DFT results

Compound & Symmetry & Functional & Predicted energy of the 5d–4f luminescence of Ce³⁺ [eV] \\
\hline
K2TlGdI6 & P21/c & an estimate of Ce³⁺'s light (PBEsol ΔSCF and a learned potential's force constants, scaled to measurement) & 3.22 \\
Rb₂Y₃BO₄N₂ & P6₃/mmc, #194 & an estimate of Ce³⁺'s light (PBEsol ΔSCF and a learned potential's force constants, scaled to measurement) & 2.17 \\